We ran r²SCAN+rVV10 on a (11-20)-oriented surface of RhTe6Br3 (R-3c) (Br termination above Te2Br2, from the bulk band edges) and found that its surface electron affinity is 4.79 eV. When a (1 1 0)-oriented surface of VIrGe (F-43m) (VIrGe termination above VIrGe, from the bulk band edges) is calculated with r2SCAN meta-GGA, the surface electron affinity is 4.20 eV. We ran HSE06 hybrid DFT on the (112) surface of Ti2Pt2GaSb (I-42d) (ending in GaSb over 2 Pt, from the bulk band edges) and found that its surface electron affinity is 3.80 eV. When a (1 1 -1)-oriented surface of CuAlSeS (Cc) (Se termination above Al, Se and Al, from the bulk band edges) is calculated with HSE06 hybrid DFT, the surface electron affinity is 3.52 eV. When a (0 0 1)-oriented surface of sodium hexafluorogallate (P21/c) (Na termination above F, from the bulk band edges) is calculated with HSE06 hybrid DFT, the surface electron affinity is 0.54 eV. When a (1 0 0)-oriented surface of thiospinel manganese thiochromite (a half layer of Mn termination above 2 S, from the bulk band edges) is calculated with HSE06 hybrid DFT, the surface electron affinity is 4.68 eV. When the (11-20) surface of HgSbP (P3m1) (9.6 Å film) is calculated with N12-SX (remark: doubtful: this k-mesh is coarse for a metal), the surface electron affinity is 3.86 eV. We ran r2SCAN meta-GGA on a (10-10)-oriented surface of Ba3Zr2TiO9 (P-3m1) (a half layer of O termination above BaZrO, 2 O and BaZrO, from the bulk band edges) and found that its surface electron affinity is 3.40 eV. We ran HSE06 hybrid DFT on a (10-10)-oriented surface of indium β-alumina (InAl11O17) (In (out of InAl6O3) termination above a half layer of O, Al6O3 (out of InAl6O3) and 2 O, from the bulk band edges) and found that its surface electron affinity is 1.20 eV. When a (0001)-oriented surface of La2TeF4 (R-3m) (F termination above F and La, from the bulk band edges) is calculated with HSE06 hybrid DFT, the surface electron affinity is 0.99 eV. When a neutral Si vacancy (site 2 of 3) in a sheet of SiAs (36-atom cell) is calculated with mBEEF, the electron affinity is 4.86 eV. When a (0 0 1)-oriented surface of Cd2Sn2SbP3 (C2) (a half layer of Sb termination above Cd, from the bulk band edges) is calculated with r²SCAN+rVV10, the surface electron affinity is 4.12 eV. When a (1 0 0)-oriented surface of Mg2AgGaSe4 (I-42m) (14.9 Å thick film) is calculated with r²SCAN+rVV10, the surface electron affinity is 4.73 eV. When a (10-10)-oriented surface of magnesium orthosilicate (P-3m1) (O termination above 2 Mg, from the bulk band edges) is calculated with HSE06 hybrid DFT, the surface electron affinity is 0.15 eV. We ran HSE06 hybrid DFT on a (0 0 1)-oriented surface of MnAl2Te4 (I-42m) (a half layer of Mn termination above 2 Te, from the bulk band edges) and found that its surface electron affinity is 4.24 eV. When a (0001)-oriented surface of AgMgAlF6 (P-31c) (a half layer of Ag termination above 3 F, from the bulk band edges) is calculated with r2SCAN meta-GGA, the surface electron affinity is 2.15 eV. When a (1 1 0)-oriented surface of ZnSiAsP (I212121) (ZnSiP2 termination above ZnSiAs2, from the bulk band edges) is calculated with r2SCAN meta-GGA, the surface electron affinity is 4.01 eV. We ran r²SCAN+rVV10 on an isolated sheet of HfNAt (Pmmn) (1-layer) and found that its surface electron affinity is 3.72 eV. We ran HSE06 hybrid DFT on the (001) surface of Ag2P2O7 (C2/m) (ending in half a plane of Ag over 2 O, from the bulk band edges) and found that its surface electron affinity is 6.12 eV. When the (31-1) surface of MgGa4O7 (C2/c) (ending in 2 O over Ga2O, from the bulk band edges) is calculated with HSE06 hybrid DFT, the surface electron affinity is 4.12 eV. When a (1 1 2)-oriented surface of CuAu-ordered InGaP2 (P termination above InGa, from the bulk band edges) is calculated with HSE06 hybrid DFT, the surface electron affinity is 3.81 eV. When the (010) surface of AuAlTe2 (Ibam) (ending in Te over AuAl, from the bulk band edges) is calculated with HSE06 hybrid DFT, the surface electron affinity is 3.94 eV. When the (001) surface of CaCO3 (P-1) (12.5 Å film) is calculated with DFT (PBEsol), the surface electron affinity is 1.46 eV. We ran r²SCAN+rVV10 on a (0 1 1)-oriented surface of K2AgTaS4 (Fddd) (K termination above S, from the bulk band edges) and found that its surface electron affinity is 1.78 eV. When a (1 1 0)-oriented surface of Na2TiCl4 (Pbam) (Na termination above Cl, from the bulk band edges) is calculated with r²SCAN+U, the surface electron affinity is 1.89 eV. We ran HISS on a (11-20)-oriented surface of LiAgC2 (P-6m2) (3.8 Å thick film) and found that its surface electron affinity is 3.20 eV. We ran r²SCAN+rVV10 on a (0 1 1)-oriented surface of Cs2Mn3Te4 (Ibam) (Mn termination above Te, from the bulk band edges) and found that its surface electron affinity is 3.37 eV. We ran r²SCAN+rVV10 on a (0 0 1)-oriented surface of C14H14CoN2O8 (P-1) (a half layer of O termination above H and Co, from the bulk band edges) and found that its surface electron affinity is 3.63 eV. We ran HSE06 hybrid DFT on the (110) surface of rock-salt CaTe (Fm-3m) (ending in half a plane of CaTe over CaTe, from the bulk band edges) and found that its surface electron affinity is 2.70 eV. In the lab, CaTe (Fm-3m) shows a surface electron affinity of 3.53 eV (temperature dependence of conductivity and thermionic emission). We ran r2SCAN meta-GGA on a (1 0 1)-oriented surface of reidite (zirconium silicate) (I41/a) (O termination above Si, O, O and ZrO, from the bulk band edges) and found that its surface electron affinity is 3.60 eV. We ran r2SCAN meta-GGA on a (1 0 3)-oriented surface of La2Mn2O3Se2 (I4/mmm) (a half layer of MnO termination above Se, from the bulk band edges) and found that its surface electron affinity is 2.74 eV. We ran r²SCAN+rVV10 on a (1 0 1)-oriented surface of gold(I) iodide (P42/ncm) (a half layer of Au termination above I, from the bulk band edges) and found that its surface electron affinity is 3.80 eV.